BaAg(SeO4)2 (space group P-1, triclinic) was studied in DFT-r2SCAN, where its largest spin moment within a sphere equals 0.51 μB.
Tl2PbCl8 (space group C2/m, monoclinic) was studied in r²SCAN+rVV10, where its electron density of states mass equals 1.3 m_e, its effective density of conduction states at 300 K equals 3.6e+19 per cm³, its distance to the next conduction band equals 0.02 eV, its hole mass equals 3.6 m_e, its hole density of states mass equals 8.1 m_e and its effective density of valence states at 300 K equals 5.8e+20 per cm³.
Within DFT-r2SCAN, Sc2Fe3Sn (space group P6_3/mmc, hexagonal) is found to have a sizes of spin moments (with spin-orbit coupling, Sc) of 0.24 μB and a sizes of spin moments (with spin-orbit coupling, Fe) of 2.59 μB.
Cs3BP2 (space group C2/c) (at 300 K) was studied in r²SCAN+rVV10, where its cubic forces at classical thermal displacements percent of harmonic equals 23.
Within DFT-r2SCAN, Hf2Cu3Au (space group P4mm, tetragonal) is found to have a plasma frequency of 3.27 eV, a rms Fermi velocity of 4.61 ×10⁵ m/s, a resistivity times mean free path of 22.3 ×10⁻¹⁶ Ω m², a lowest plasma frequency of 2.61 eV, a highest plasma frequency of 3.55 eV and a resistivity times mean free path along best axis of 19.0 ×10⁻¹⁶ Ω m².
Measurements on CuSe2 (Pnnm) find a volume of 20.40 Å³/atom (diffraction). Within PET-OMAD-S (machine-learned potential), CuSe2 (space group P63/mmc) is found to have a volume of 20.2 Å³/atom.
Zn2CrSbO6 (space group P21/m) was studied in r²SCAN+U, where its nearest neighbours (Sb–O) equals 1.95 Å, its nearest neighbours (Zn–O) equals 1.97 Å and its nearest neighbours (Cr–O) equals 1.99 Å.
Sc4HfIn5 (space group P4/mmm, tetragonal) was studied in DFT-r2SCAN, where its formation energy equals -0.49 eV/atom.
Within r²SCAN+U, SrFeF5 (space group Cm) is found to have a mean Bader charge (Sr) of 1.75 e, a mean Bader charge (Fe) of 2.15 e and a mean Bader charge (F) of -0.78 e.
RbTlZnI4 (space group P2_1/m, monoclinic) was studied in r²SCAN+rVV10, where its energy above hull equals 7 meV/atom, its cohesive energy equals 2.52 eV/atom, its density equals 5.09 g/cm³ and its formation energy with spin-orbit coupling equals -0.961 eV/atom.
Within r²SCAN + spin-orbit coupling, p-type carriers in Hg5SeS4 (space group P3m1, trigonal) (remark: The undoped crystal's own electrons and holes change the coefficient by 10 μV/K or more up to 10¹⁹ per cm³ at 300 K, up to 10²⁰ at 600 K and up to 10²⁰ at 900 K, and the second set's often at heavier doping and lower temperature too. Those values, of which some even have their sign reversed, hang on the gap, and on giving electrons and holes the same relaxation time. r2SCAN can close a real gap) is found to have a Seebeck coefficient at 300 K (doping 1e+18 per cm³) of -92 μV/K, a Seebeck coefficient at 300 K (doping 1e+20 per cm³) of 100 μV/K and a Seebeck coefficient at 300 K (doping 1e+21 per cm³) of 39 μV/K.
TiMoGe4 (space group P6_222, hexagonal) was studied in DFT-r2SCAN, where its density equals 7.83 g/cm³, its energy above competing phases equals 55 meV/atom, its cohesive energy equals 4.54 eV/atom and its states at Fermi level equals 0.46 per eV per atom.
YNi3Ga2 (space group P6/mmm, hexagonal) was studied in DFT-r2SCAN, where its electrons per atom (filled shells, Ga 4p) equals 2.5 and its band centre from the Fermi level (filled shells, Ga 4p) equals -3.65 eV.
Ag2Ga8Al (space group C2/m, monoclinic) was studied in DFT-r2SCAN, where its nearest neighbours (Ga–Ga) equals 2.63 Å, its nearest neighbours (Ag–Ga) equals 2.64 Å and its nearest neighbours (Ag–Al) equals 2.71 Å.
Within r²SCAN+rVV10, Ag(AsF6)2 (space group P-1, triclinic) is found to have a hole mass (at 9° from a) of 17 m_e and a hole mass (at 14° from the normal to the ac plane) of 48 m_e.
Hf4CoGa (space group I422) was studied in DFT-r2SCAN, where its magnetisation equals 0.054 T and its spin polarisation at Fermi level equals -10 %.
hexagonal GaN was studied in PET-MAD-S 1.6 (machine-learned potential), where its lowest optical phonon at the zone centre (negative if imaginary) equals 141.6 cm⁻¹.
AuInS (space group P2_1/c, monoclinic) was studied in DFT-r2SCAN, where its band centre from the valence band top (filled shells, S 3p) equals -3.13 eV.
Within r²SCAN + spin-orbit coupling, Fe2NbIn (space group P4/mmm) is found to have an orbital moments (spins along a, Fe) of 0.049 μB.
Within DFT-r2SCAN, VPd2 (space group Immm) is found to have a computed band gap of 0.00 eV.
TiZr2S2Se4 (space group C2/m) (+2.25% biaxial strain in the (010) plane) was studied in rVV10, where its energy relative to the unstrained cell equals 6.081 meV/atom and its mean in-plane stress, positive in tension equals 1.725 GPa.
TiMn (space group Pm-3m, cubic) (double counting: fixed, bands: pbesol, kelvin: 600) was studied in PBEsol+DMFT at 600 K with a fixed double counting, paramagnetic, where its paramagnet's gap by DMFT equals 0.0 eV, its mass enhancement by DMFT equals 1.55, its electronic heat capacity coefficient γ by DMFT, per formula unit equals 10.9 mJ/(mol K²), its lasting local moment by DMFT equals 0.64 μB and its instantaneous local moment by DMFT equals 2.07 μB.
α-La(IO3)3 was studied in DFT-r2SCAN, where its electrons per atom (filled shells, La 5d) equals 1.1, its band centre from the valence band top (filled shells, La 5d) equals -3.26 eV, its electrons per atom (filled shells, La 4f) equals 0.2, its band centre from the valence band top (filled shells, La 4f) equals -2.14 eV, its electrons per atom (filled shells, I 5p) equals 2.2 and its band centre from the valence band top (filled shells, I 5p) equals -5.03 eV.
Within DFT-r2SCAN, Mg4AgGa (space group C2/m) is found to have a nearest neighbours (Mg–Ag) of 2.85 Å and a nearest neighbours (Mg–Ga) of 2.86 Å.
Within rMGGAC, MnPdPtO6 (space group P312, trigonal) is found to have a magnetic moment of 0.33 μB/atom.
Within r²SCAN+rVV10, In5AsSe6 (space group C2, monoclinic) is found to have a magnetic moment of 0.00 μB/atom.
Within DFT-r2SCAN, FePd3Al4 (space group R3, rhombohedral) is found to have a magnetic moment of 0.00 μB/atom.
Na2Co(PO4)F (space group Pbcn, orthorhombic) was studied in r²SCAN+U, where its mean spins with what they induce (Co) equals 3 μB.
TaV2P (space group Cmcm, orthorhombic) was studied in DFT-r2SCAN, where its interband ε2 (3 eV) equals 17 and its interband ε2 (5 eV) equals 10.
Within DFT-PBEsol, an In atom occupying a Sn lattice site (site 2 of 3) in Sn3GeS3Se5 (space group P3m1, trigonal) (1 in every 12 substituted) (remark: doubtful: it includes the strain energy of another functional's geometry) is found to have a substitution energy of 0.30 eV.
Within DD-r²SCANH+SOC, LiYCl4 (space group C2/m, monoclinic) (-1% uniaxial deformation along [010]) is found to have a computed band gap of 7.09 eV.
Within DFT-r2SCAN, Rb2Nd(NO3)5·4H2O (space group Cc, monoclinic) is found to have a nearest neighbours (H–O) of 0.96 Å, a nearest neighbours (N–O) of 1.22 Å, a nearest neighbours (Nd–O) of 2.53 Å and a nearest neighbours (Rb–O) of 2.84 Å.